AlCaCsTe3 (Cmcm, #63)
functional: DD-r2SCANH with spin-orbit coupling
calculated energy gap: 2.5 eV

AlB2-type hafnium diboride (P6/mmm, #191)
functional: PET-OMAD-S (machine-learned potential)
elastic stiffness coefficient c44: 221.1 GPa
max. Γ phonon freq. (computed cell): 762.4 cm⁻¹
Poisson's ratio from the Hill-averaged bulk and shear moduli: 0.148
speed of sound (longitudinal, polycrystalline): 6.656 km/s
vt (polycrystal): 4.279 km/s
elastic Debye temperature θD: 654.6 K
expt.: Poisson's ratio = 0.12 (AlB2 type), Debye temperature = 499 K (calorimetric, low-temperature heat capacity)

Nb6Zr3Ge2C7 (R-3m, #166)
functional: DFT (r2SCAN)
formation energy per atom: -0.7 eV/atom

Ba3SiO3 (P4/nbm)
functional: DFT (r2SCAN)
ΔE vs. competing phases: 26 meV per atom

BeYTlBr7 (P-3, #147)
functional: r2SCAN+rVV10
ρ: 4.74 g/cm3
ΔE vs. competing phases: 51 meV per atom
cohesive energy of the solid: 3.46 eV/atom

gold(I) chloride (I41/amd, #141)
functional: r2SCAN+D4
ρ: 7.75 g/cm3
ΔE vs. competing phases: -5 meV per atom
expt.: density = 7.6 g/cm³

Rb2SnO2 (P212121), gap: G0W0, wavelength: 589, thickness: 500
functional: r2SCAN with independent particles and G0W0's gap
variation of the optical absorption onset with polarisation: 0.22 eV
α at λ = 589 nm: 0.00 per μm

Nb4Sn2CH (P-3m1, #164)
functional: DFT (r2SCAN)
magnetic moment per atom: 0.0 μ_B/atom

TiTaRu2 (P4/mmm)
functional: MACE-MPA-0 (machine-learned potential)
formation energy per atom: -0.6 eV/atom

calcium zinc oxysulfide (P63mc, #186)
functional: r2SCAN+U, scaled to measurement
Eem(Mn²⁺) from r²SCAN+U: 2.05 eV

YInS2 (R-3m)
functional: DFT-PBE
formation energy per atom: -1.4 eV/atom

CoYC2 (Amm2, #38)
functional: DFT (r2SCAN)
bulk modulus: 179 GPa

CdHgP4N8 (P-4, #81)
functional: PET-OMAD, quasi-harmonic to first order (on a structure that the potential relaxed and DFT didn't)
average linear thermal expansion coefficient at 300 K (machine-learning potential): 4.0 ×10⁻⁶ K⁻¹
linear thermal expansivity α averaged over 300–1000 K with a machine-learned force field: 5.4 ×10⁻⁶ K⁻¹
linear thermal expansion coefficient along the a axis at 300 K from a machine-learning potential: 5.9 ×10⁻⁶ K⁻¹
MLIP-predicted axial thermal expansion coefficient αb at 300 K: 5.9 ×10⁻⁶ K⁻¹
thermal expansion coefficient along the c axis at 300 K from a machine-learned potential: 0.1 ×10⁻⁶ K⁻¹

NaFeSe2O8 (C2/m, #12)
functional: r2SCAN+U
ρ: 3.78 g/cm3

chromium oxybromide (Pmmn, #59)
functional: r2SCAN+U
formation energy per atom: -1.7 eV/atom

Pd2CoS4 (Fd-3m, #227)
functional: DFT (r2SCAN)
ρ: 5.58 g/cm3
ΔE vs. competing phases: 111 meV per atom
cohesive energy of the solid: 3.89 eV/atom
N(EF): 0.41 per eV per atom

Ag2RhO6As (P-1, #2)
functional: DFT (r2SCAN)
magnetic moment per atom: 0.0 μ_B/atom

ZrNiBi (F-43m)
functional: PBEsol, Reuss's bound at 300 K
BR (300 K, PBEsol): 110 GPa

lithium metaborate (I-42d, #122), (001) plane strained biaxially by +1.5%
functional: PET-OMAD-S (machine-learned potential)
energy difference ΔE with respect to the unstrained lattice: 2.331 meV per atom
avg. in-plane stress (+ = tension): 3.420 GPa

LiSrSb (P-6m2)
functional: DFT (LDA)
average volume per atom: 27 A^3/atom
expt.: LiSrSb (Pnma): volume = 27.29 Å³/atom (diffraction)

TiAlO3 (Pnma, #62)
functional: r2SCAN+U
formation energy per atom: -3.2 eV/atom

zinc-blende cadmium selenide (F-43m, #216), under 1 GPa
functional: DFT-PBEsol
average volume per atom: 28 A^3/atom
expt.: CdSe (P63mc) at ambient pressure: volume = 28.05 Å³/atom (diffraction)

strontium sulfide (Fm-3m, #225), constrained to the BaS lattice
functional: DFT (LDA)
directionally averaged hole effective mass (harmonic mean): 0.541 m_e

Ir2W (Cmcm, #63)
functional: DFT (r2SCAN)
formation energy per atom: -0.3 eV/atom

Ni3TeO6-type ScMn2SbO6
functional: r2SCAN+U
magnetic moment per atom: 0.0 μ_B/atom

cubic boron nitride
functional: rev-vdW-DF2
calculated min. direct gap: 8.814 eV
expt.: BN (hexagonal (h-BN), P63/mmc): smallest direct gap = 6.4 eV (film, 300 K, photocurrent spectroscopy)

monoclinic hafnium oxide (P21/c, #14)
functional: DFT-PBE
average volume per atom: 12 A^3/atom
expt.: volume = 11.53 Å³/atom (diffraction)

C3N4 (P-6m2)
functional: r2SCAN+rVV10
ρ: 2.30 g/cm3
ΔE vs. competing phases: 355 meV per atom
cohesive energy of the solid: 5.72 eV/atom
expt.: C3N4 (cubic (c-C3N4), primitive): density = 2.62 g/cm³ (X-ray density, recovered to ambient, X-ray diffraction)

hexagonal gallium nitride
functional: DFT-PBEsol
length of lattice vector a: 3.181 angstrom
unit cell dimension c: 5.184 angstrom
ρ: 6.120 g/cm3
average nearest-neighbor distance: 1.945 angstrom
shortest Ga–neighbor distance in the first coordination shell: 1.945 angstrom
d_max from Ga to its first coordination shell: 1.952 angstrom
expt.: a = 3.19 Å (300 K), density = 6.1 g/cm³ (hexagonal, 293 K)

rock-salt calcium oxide, (001) plane strained biaxially by +2.4%
functional: DFT-PBE
electron effective mass m*: 0.60 m_e
expt.: unstrained CaO (phase not stated): electron mass = 0.5 m_e (700 K, Hall mobility)

wurtzite cadmium sulfide, under 6 GPa
functional: PW91
calculated min. direct gap: 1.362 eV
expt.: CdS (P63mc) at ambient pressure: band gap = 2.4 eV (295 K)

ordered Hf0.5Ti0.5O2 (P-4m2, #115), under 20 GPa
functional: GW (G₀W₀@PBE)
calculated min. direct gap: 4.117 eV